Computed values

Task: estimate the GGA-PBEsol result for trigonal TiSi₂C₃ (P3m1, no. 156) (-0.75% biaxial strain in the (0001) plane).
Answer: lowest optical phonon frequency at Γ (imaginary shown as negative) 123.3 cm^-1, κl,avg (300 K) 119.4 W m-1 K-1, κph(300 K) perpendicular to the c axis 152.1 W m-1 K-1, c-axis phonon thermal conductivity κph at T = 300 K 54.17 W m-1 K-1 and κl,avg (300 K, no isotope scattering) 134.8 W m-1 K-1

Q: What does GGA-PBEsol give for CrB-type NbB (Cmcm)?
A: The mean atomic volume is 11.2 Å3/atom.
In experiments on NbB (Cmcm), the volume is 11.39 Å³/atom (diffraction).

Task: estimate the r²SCAN result for tetragonal TiMo₂Al (P4₂/mmc, no. 131).
Answer: total magnetic moment per atom 0.00 Bohr magnetons per atom

Task: estimate the r2SCAN+rVV10 result for inverse Heusler Mn₂NiSn.
Answer: mass per unit volume 8.16 g/cm^3, decomposition energy ΔEd (compound minus competing phases) 46 meV/atom, cohesive energy Ec 3.96 eV atom⁻¹ and density of states at the Fermi level 0.57 per eV per atom

Task: estimate the r²SCAN result for the orthorhombic ScPO₄(110) surface (Cmcm, no. 63).
Answer: specific surface energy 1.47 J/m^2

Task: estimate the HSE result for trigonal RbInP₂S₆ (P312, no. 149).
Answer: decomposition energy ΔEd (compound minus competing phases) -24 meV/atom

Q: What does r²SCAN give for rhombohedral ordered SnSe₀.₅S₀.₅ (R3m, no. 160)?
A: The mass per unit volume is 5.42 g/cm^3, the decomposition energy ΔEd (compound minus competing phases) is 71 meV/atom and the cohesive energy Ec is 3.40 eV atom⁻¹.

Q: What does PET-MAD-S 1.6 (machine-learned potential) give for tetragonal ordered LiGa₀.₅Al₀.₅Te₂ (I4̄, no. 82)?
A: The G_Hill is 14.24 GPa, the modulus of elasticity (Hill average) is 36.62 GPa, the elastic stiffness c11 is 40.36 GPa, the elastic stiffness c12 is 19.97 GPa, the elastic stiffness c13 is 23.71 GPa and the elastic stiffness c33 is 41.87 GPa.